formula & symmetry & case & theory & result & observed \\
\hline
tetragonal Pd2SrP2 & I4/mmm & - & PBEsol+DMFT & electronic heat capacity coefficient γ 4.115 mJ/(mol K²) & Sommerfeld coefficient = 6.15 mJ/(mol K²) (by low-temperature heat capacity, on a single crystal) \\
cubic ZnCuTi2 & Fm-3m & - & r²SCAN & energy above hull 61 meV/atom; cohesive energy 3.83 eV/atom; states at Fermi level 0.79 per eV per atom; unenhanced Sommerfeld coefficient 7.48 mJ/(mol K²); density 6.24 g/cm³ & - \\
HfNb2WC3 & R3m & - & PBEsol+DMFT & electronic heat capacity coefficient γ 8.169 mJ/(mol K²) & - \\
cubic Ga7InSb8 & F-43m & - & r2SCAN+rVV10 & volume at 300 K 29.40 Å³/atom; density at 300 K 5.57 g/cm³; static bulk modulus 54 GPa; bulk modulus at 0 K 53 GPa; bulk modulus at 300 K 52 GPa; heat capacity at constant pressure at 300 K 382 J/(mol K) & - \\
cubic GaPd2Mg & Fm-3m & - & PET-OMAD-S (machine-learned potential) & lowest optical phonon at the zone centre (negative if imaginary) 116.4 cm⁻¹; mean linear thermal expansion coefficient at 300 K 17.44 10⁻⁶/K; mean Grüneisen parameter at 300 K 2.499; heat capacity at constant pressure at 300 K 97.88 J/(mol K); entropy at 298.15 K 144.60 J/(mol K) & - \\
D0a Pt3Nb & - & - & r²SCAN & isochoric heat capacity (50 K) 37.6 J/(mol K); isochoric heat capacity (100 K) 73.6 J/(mol K); isochoric heat capacity (200 K) 92.0 J/(mol K); isochoric heat capacity (298 K) 96.0 J/(mol K); isochoric heat capacity (600 K) 98.8 J/(mol K); isochoric heat capacity (1000 K) 99.6 J/(mol K) & - \\
tetragonal CuPd3Sr2Ge4 & P-4m2 & - & r²SCAN & energy above hull 37 meV/atom; cohesive energy 4.14 eV/atom; states at Fermi level 0.44 per eV per atom; unenhanced Sommerfeld coefficient 10.3 mJ/(mol K²); density 7.22 g/cm³ & - \\
(10-10) hexagonal Sn2Al3CoY3 surface & P-62m & 6.2 Å thin film & PBEsol+DMFT & electronic heat capacity coefficient γ 22.014 mJ/(mol K²) & - \\
Y2In3Ga3 & Pmmm & - & r²SCAN & energy above hull 60 meV/atom; cohesive energy 3.50 eV/atom; states at Fermi level 0.40 per eV per atom; unenhanced Sommerfeld coefficient 7.52 mJ/(mol K²); density 6.94 g/cm³ & - \\
rhombohedral Zr2MgN & R-3m & - & r²SCAN & vibrational entropy (50 K) 5.6 J/(mol K); vibrational entropy (100 K) 26.0 J/(mol K); vibrational entropy (200 K) 68.8 J/(mol K); vibrational entropy (298 K) 101.2 J/(mol K); vibrational entropy (600 K) 166.0 J/(mol K); vibrational entropy (1000 K) 215.6 J/(mol K) & - \\
tetragonal Fe4VZr5 & P4/mmm & - & r²SCAN & energy above hull 96 meV/atom; cohesive energy 5.20 eV/atom; states at Fermi level 0.47 per eV per atom; unenhanced Sommerfeld coefficient 11.0 mJ/(mol K²); density 7.19 g/cm³ & - \\
trigonal In2AgNiPd & P3m1 & pressurized to 12 GPa & PBEsol+DMFT & electronic heat capacity coefficient γ 6.270 mJ/(mol K²) & - \\